Q: What unit cell volume has been measured for AlPd (CsCl type, Pm-3m, 2 atoms per cell, high-temperature modification, X-ray diffraction)?
A: 28.18 Å³.

Q: What unit cell volume has been measured for HfO2 (fluorite, Fm-3m, 12 atoms per cell)?
A: 133.8 Å³.

Q: What unit cell volume has been measured for Y2In (P63/mmc, Z = 2, diffraction)?
A: 169.6 Å³.

Task: give the experimental result for CrSi2 (C40 (CrSi2 type), P6222, 9 atoms per cell).
Answer: unit cell volume 108.2 Å³

Task: give the experimental result for TiRh (P4/mmm, Z = 1, diffraction).
Answer: unit cell volume 29.91 Å³

Task: give the experimental result for LiFeCr4O8 (cubic breathing pyrochlore spinel, F-43m, 56 atoms per cell, 300 K, X-ray powder diffraction).
Answer: unit cell volume 566.9 Å³

Q: What unit cell volume has been measured for CaCu3Fe4O12 (Im-3, 40 atoms per cell)?
A: 388.5 Å³.

Task: give the experimental result for Zn13Fe (C2/m, Z = 2, 293 K, diffraction).
Answer: unit cell volume 410.5 Å³

Task: give the experimental result for Rb2GeS3 (C2/m, Z = 4, 296 K, diffraction).
Answer: unit cell volume 729.6 Å³

Task: give the experimental result for TbCrO3 (Pnma, 20 atoms per cell, powder XRD).
Answer: unit cell volume 221.5 Å³

Q: What unit cell volume has been measured for HfC (fcc, Fm-3m, Z = 4, 298 K)?
A: 99.67 Å³.

Q: What unit cell volume has been measured for Cs3B12H12I (R-3m, hexagonal axes, 84 atoms per cell, diffraction)?
A: 1182 Å³.

Q: What unit cell volume has been measured for CeH3CSO7 (P43, 52 atoms per cell, 296 K, diffraction)?
A: 576.6 Å³.

Q: What unit cell volume has been measured for Ag (fcc, Fm-3m, 4 atoms per cell, X-ray diffraction)?
A: 67.87 Å³.

Q: What unit cell volume has been measured for Mg24Dy5 (αMn type, I-43m, 58 atoms per cell)?
A: 1422 Å³.

Task: give the experimental result for CeCo2Ge2 (CeAl2Ga2 type, I4/mmm, Z = 2).
Answer: unit cell volume 168.5 Å³

Q: What unit cell volume has been measured for C8H6BrN (P-1, Z = 2, 296 K, diffraction)?
A: 391.1 Å³.

Q: What unit cell volume has been measured for LaZn3As3 (Pnma, Z = 4, 296 K, diffraction)?
A: 599.6 Å³.

Q: What unit cell volume has been measured for PrNi2Sn2 (CeAl2Ga2 type, I4/mmm, Z = 2)?
A: 198.7 Å³.

Task: give the experimental result for TmH2 (fcc, Fm-3m, Z = 4).
Answer: unit cell volume 131.9 Å³

Task: give the experimental result for Sr (β, hP2, P63/mmc, 2 atoms per cell, above 213 °C).
Answer: unit cell volume 111.8 Å³

Q: What unit cell volume has been measured for KFe3H6Se2O14 (R-3m, hexagonal axes, 78 atoms per cell, 183 K, diffraction)?
A: 827.6 Å³.

Task: give the experimental result for U (Im-3m, 2 atoms per cell, diffraction).
Answer: unit cell volume 44.06 Å³

Q: What unit cell volume has been measured for K3LuP2O8 (P-3, 42 atoms per cell, diffraction)?
A: 616.7 Å³.